DFT results

formula	symmetry	method	electronic band gap at the r2SCAN level without SOC [eV]	experiment
CsCdAsBr6	P312	r2SCAN	3.38	-
three-layer Aurivillius La2Bi2Ti3O12	-	r2SCAN	2.59	-
LuCu2ScO2Se2	P4mm	r2SCAN	1.49	-
cubic spinel AgIn5S8	F-43m	r2SCAN	0.45	AgIn5S8 (alloy, Fd-3m): band gap = 1.84 eV (ellipsometry)
LiAgZn2F6	C2/c	r2SCAN	2.42	-
K2Zn3O4	C2/c	r2SCAN	1.99	-
C8H18N2S	P-1	r2SCAN	3.03	-